Simulation summary

Formula & Space group & Case & lab value & Theory & Remark & Theoretical maximum gap around the Fermi energy [eV] & Theoretical HOMO-LUMO energy gap ΔE_HL [eV] \\
\hline
zinc-blende GaP & F-43m & Mg substituting for Ga, 6.25% Mg & undoped GaP (cubic, F-43m): band gap 2.26 eV (300 K) & PBE & - & 1.514 & 0.000 \\
InScSe3 & P6_3/mmc & chlorine-for-selenium substitution (3-fold site), 16.7% Cl & - & PBEsol & - & 0.609 & 0.000 \\
chalcopyrite MgSiAs2 & I-42d & - & optical gap 1.83 eV (at an unstated temperature) & HSE06@PBE & - & 1.792 & 1.792 \\
BN & P-6m2 & neutral N vacancy (site 1 of 2), 36-atom cell & undoped BN (P-6m2): optical gap 6.04 eV (deep-UV cryogenic micro-photoluminescence of the exciton) & r2SCAN+rVV10 & - & 2.550 & 0.432 \\
ZrSiC2 & P3m1 & - & - & HSE06 & - & 1.897 & 1.897 \\
LuScB2O6 & R-3 & calcium-for-lutetium substitution, 1 in 4 & - & PBE & doubtful: the moment doesn't fit the electron count, so bands are partly filled on this k-mesh & 4.349 & 0.000 \\
KO3Br & R3m & barium-for-potassium substitution, 14.3% Ba & - & r2SCAN & - & 3.764 & 0.000 \\
La2TaNbO8 & P2 & yttrium-for-lanthanum substitution (site 1 of 2), 1 in 4 & - & HSE06@PBE & - & 5.537 & 5.537 \\
wurtzite GaAs & - & - & GaAs (phase not stated): band gap 1.4 eV (direct, absorption edge) & RPBE & - & 0.673 & 0.673 \\
Hf3TiO8 & I-42m & neutral oxygen vacancy (3-fold site), 24-atom cell & - & PBE & - & 2.280 & 0.465 \\
1T-SnS2 & - & bismuth-for-sulfur substitution, 1 in 18 & SnS2 (P-3m1): band gap 2.21 eV (single crystal, grown by chemical vapor transport) & optB88-vdW & - & 0.310 & 0.000 \\
NaNO3 & R32 & - & - & r2SCAN+D4 & - & 3.373 & 3.373 \\
Ge2SiN4 & Pm & neutral silicon antisite on the germanium site (site 2 of 4), 28-atom cell & - & LDA & - & 3.016 & 3.016 \\
CaGaGeH & P3m1 & zinc-for-gallium substitution, 1 in 9 & - & PBE & - & 0.455 & 0.000 \\
chalcopyrite CuAlSe2 & - & - & band gap 2.67 eV (chalcopyrite) & r2SCAN0 & - & 3.079 & 3.079 \\
TlNaF2 & R-3m & - & - & LDA & - & 2.425 & 2.425 \\
WSSe & - & neutral S-on-Se antisite in a sheet, 36-atom cell & - & PBEsol & - & 1.801 & 1.801 \\
ZrGeO4 & Cmmm & neutral Zr-on-Ge antisite, 24-atom cell & - & PBE & - & 2.156 & 2.156 \\
cubic SrTiO3 & - & neutral titanium antisite on the strontium site, 35-atom cell & undoped SrTiO3 (Pm-3m): band gap 3.2 eV (bulk) & LDA & doubtful: the moment doesn't fit the electron count, so bands are partly filled on this k-mesh & 1.743 & 0.000 \\
Sn4S5Se3 & R3m & antimony-for-tin substitution (next to 3 S and 3 Se), 12.5% Sb & undoped SnS1.25Se0.75 (alloy, P-3m1): optical gap 1.71 eV (300 K, piezoreflectance) & mBJ & - & 0.417 & 0.000 \\
Pb3CdSe2Te2 & R-3m & neutral Pb-on-Cd antisite, 32-atom cell & - & PBEsol & - & 0.225 & 0.225 \\
cubic perovskite CaZrO3 & - & niobium-for-zirconium substitution, 25% Nb & - & PW91 & - & 2.919 & 0.000 \\
CdZnS2 & R3m & neutral sulfur vacancy (next to 1 Cd and 3 Zn), 28-atom cell & - & HSE06@PBE & - & 2.384 & 2.384 \\
MoSeS & P-3m1 & - & MoSeS (Janus 1H monolayer, P3m1): optical gap 1.75 eV (monolayer, 77 K, photoluminescence) & WC & - & 0.657 & 0.657 \\